At the r²SCAN shifted to the HSE06 gap level, terbium orthoborate (Ama2) shows a refractive index n (λ → ∞) of 1.76, an optical permittivity ε_opt of 3.11, an index of refraction at 589 nm of 1.78, an optical birefringence (λ → ∞) of 0.088, a 589 nm birefringence of 0.092 and a constringence of 60.
At the GW (G0W0@r²SCAN) level, HfGeTe₄ (Cmc2₁) shows a computed direct band gap of 0.93 eV, a VBM quasiparticle weight Z of 0.76, a QP renormalization factor Z_CBM of 0.76, a computed band gap including spin-orbit coupling of 0.74 eV and a computed minimum direct band gap with spin-orbit coupling of 0.82 eV. Measurements on it find an optical gap of 0.6 eV (assuming an indirect gap, at room temperature, from a Tauc plot of absorption).